Compound & Space group & Functional & Formation energy relative to the convex hull [meV per atom] & Cohesive energy of the solid [eV per atom] & Density ρ [g/cm3] & ΔEf with SOC [eV per atom] & experimental value \\
\hline
HfTiO4 & I41/a & r²SCAN & 19 & 7.28 & 7.57 & -3.542 & HfTiO4 (Pbcn): density = 7.21 g/cm³; HfTiO4 (orthorhombic alpha-PbO2 type, disordered, Pbcn): formation enthalpy = -2034 kJ/mol (powder, 298 K, oxide-melt solution calorimetry with tabulated oxide enthalpies) \\